Computed values

Ag3ZrBr7 (Cm); r²SCAN+rVV10; energy separation between the two highest valence bands 0.44 eV
Ta$_2$V$_3$Cu (R$\bar{3}$m); r²SCAN+SOC; DOS within ~0.4 eV of E$_F$ 1.097 states/eV per atom
PbLa$_2$S$_4$ (I$\bar{4}$2d); HSE06; calculated minimum direct band gap 3.09 eV; calculated fundamental gap including spin–orbit effects 2.55 eV
double perovskite Sr$_2$FeWO$_6$; HSE06; largest magnitude of the magnetisation integrated over one Fe-centred atomic sphere 3.46 μ_B; vs lab value: ordered moment = 3.86 μB (for Fe, 10 K, neutron powder diffraction)
Hg3ZnS3Se (P3m1), on the lattice of Cd3ZnS3Se; PBEsol; lowest zone-center optical phonon frequency (negative if imaginary) 14.21 1/cm
SrLaPt (Pmmn); r²SCAN+rVV10; elastic constant C$_{44}$ 10.6 GPa; elastic constant C$_{55}$ 13.8 GPa; elastic constant C$_{66}$ 17.9 GPa
a-Si$_{0.43}$La$_{0.24}$Nb$_{0.19}$Bi$_{0.14}$O$_{1.9}$; r²SCAN+rVV10 (remark: a learned potential made the glass; this method failed its lab check; its conductivities tend to be low); Allen–Feldman κ at 100 K 0.326 W m-1 K-1; Allen–Feldman κ at 150 K 0.428 W m-1 K-1; Allen–Feldman κ at 200 K 0.498 W m-1 K-1; Allen–Feldman κ at 250 K 0.547 W m-1 K-1; Allen–Feldman κ at 400 K 0.633 W m-1 K-1; Allen–Feldman κ at 500 K 0.663 W m-1 K-1
Sc2ON (I41/amd); r2SCAN; shear modulus of elasticity 149 GPa; elastic modulus (E) 359 GPa
15R-BaMnO$_3$; r²SCAN+U; hull distance 0.0 meV/atom; theoretical density 6.02 g/cm³; vs lab value: BaMnO3 (β, hexagonal, P63/mmc): density = 6.07 g/cm³ (pycnometry)
In$_4$Te$_3$ (Pnnm); revTPSS; unit cell dimension a 12.721 Å; cell parameter along the b axis 15.323 Å; unit-cell edge length c 4.509 Å; vs lab value: a = 12.756, b = 15.63, c = 4.441 Å (diffraction, on the paper's own axes)
K3MoO3(PO4) (C2/m); r2SCAN; average self-force constant of K 43 N/m; average self-force constant of Mo 856 N/m; average self-force constant of P 1000 N/m; average self-force constant of O 294 N/m
Ca3YMn3O3(BO3)4 (Pm, monoclinic); r²SCAN+U; saturation magnetization 0.49 T
MoPt2-type WPt$_2$; r2SCAN; DOS(E$_F$) (with SOC) 0.55 per eV per atom; atomisation energy per atom including spin-orbit effects 6.29 eV/atom
Ag$_4$(SO$_4$)Te (P2$_1$3); r2SCAN; hull distance 0.0 meV/atom; energy of cohesion 3.56 eV/atom; theoretical density 6.51 g/cm³; formation energy with SOC -0.750 eV/atom
amorphous Si91Al9 oxynitride with 81% N; r²SCAN+rVV10 (remark: a learned potential made the glass); density (d) 2.996 g/cm³; elastic modulus (E) 230.676 GPa; average coordination number of the cations 4.052; avg. bond length 1.739 Å; E$_{form}$ -1.411 eV/atom
AgCd$_2$GaS$_4$ (Pm); r2SCAN; volume 23.8 Å3/atom; vs lab value: AgCd2GaS4 (Pmn21): volume = 23.30 Å³/atom (293 K, diffraction)
C2/m TiO(20-1) on P63/mmc InGaO3(10-10); r²SCAN+rVV10 with HSE06 band edges (remark: this method failed a lab check: a barrier's change between two metals on one substrate); Schottky barrier Φ$_n$ -0.21 eV; Schottky barrier Φ$_p$ 3.51 eV
MnPO$_4$·H$_2$O(001) (C2/c), top layer half a layer of Mn, then O; r²SCAN+U; surface formation energy 0.74 J m-2
Hf$_2$TiRu$_3$Fe$_3$Ge$_3$ (Imm2); r2SCAN; lowest zone-center optical phonon frequency (negative if imaginary) 119.4 1/cm
BiHfSe (C2/m); r²SCAN+rVV10; DOS(E$_F$) (with SOC) 0.32 per eV per atom
Sc$_6$Ru$_5$Cu (Immm); r2SCAN; Sc-3d N(E$_F$) per eV per Sc atom 0.47; Ru-4d N(E$_F$) per eV per Ru atom 0.37; Cu-3d N(E$_F$) per eV per Cu atom 0.073
ZnHfN$_2$ (I$\bar{4}$2d); r2SCAN (remark: signs depend on the cell's orientation); electronic EO coefficient r$_{63}$^el -2.50 pm/V; electronic EO coefficient r$_{41}$^el -2.38 pm/V
Ca$_3$Pd$_2$ (R$\bar{3}$); r²SCAN+rVV10; ΔE$_f$ -0.59 eV/atom
RbZnScTe$_3$ (Cmcm); r²SCAN+rVV10; principal component of the electric field gradient at the rubidium site 1.20 ×10²¹ V/m²; η of the EFG at Rb 0.24; Rb NQCC (absolute value) 3.87 MHz; frequency of the uppermost Rb NQR line 1.95 MHz; principal component of the electric field gradient at the zinc site -2.02 ×10²¹ V/m²; η of the EFG at Zn 0.83
ordered In$_{0.2}$Al$_{0.8}$Sb (I$\bar{4}$); PBEsol; single-crystal elastic constant C13 39.06 GPa; single-crystal elastic constant C33 76.45 GPa; single-crystal elastic constant C44 34.65 GPa; Poisson's ratio (Voigt–Reuss–Hill average) 0.277; empirically estimated Vickers hardness 4.075 GPa; v$_L$ (polycrystal) 4.379 km/s
Y$_2$Sc$_3$S$_7$ (C2/m); r2SCAN; mean Bader charge on yttrium atoms 2.01 e; mean Bader charge on scandium atoms 1.82 e; mean Bader charge on sulfur atoms -1.36 e
Ti$_3$NbAl$_2$C$_2$ (R$\bar{3}$m), spin-unpolarized; r2SCAN; theoretical density 4.63 g/cm³; energy of cohesion 6.05 eV/atom; electronic density of states at the Fermi level N(E$_F$) 0.446 per eV per atom
yttrium manganese germanide YMn3Ge2 (#194); r²SCAN+SOC; MCA constant 0.60 MJ/m³; magneto-crystalline anisotropy energy E$_{MCA}$ 0.13 meV per magnetic atom; anisotropy field 4.8 T; dimensionless magnetic hardness (κ) 2.74; theoretical limit of the magnetic energy product (BH)_max 20 kJ/m³; spin contribution to the magnetization 0.32 T
Pu$_3$Co(021) (Cmcm), top layer Pu, then PuCo; r2SCAN; local magnetic moment of the topmost Pu atoms 5.51 μ_B; local magnetic moment of the topmost Co atoms 1.01 μ_B
1L GaTe/Nb$_2$CS$_2$ interface; r²SCAN+rVV10 with HSE06 band edges (remark: this method failed a lab check: a barrier's change between two contacts, against spectra); Schottky barrier Φ$_n$ 1.78 eV; Schottky barrier Φ$_p$ 0.346 eV
C20H12As4S4 (C2/c); vdW-DF2; calculated band gap 0.95 eV
TaNi$_9$Sb$_2$ (P4/mmm); r2SCAN; principal component of the electric field gradient at the tantalum site 4.56 ×10²¹ V/m²; η of the EFG at Ta 0.00; Ta NQCC (absolute value) 350 MHz; frequency of the uppermost Ta NQR line 74.9 MHz; principal component of the electric field gradient at the antimony site 2.66 ×10²¹ V/m²; η of the EFG at Sb 0.00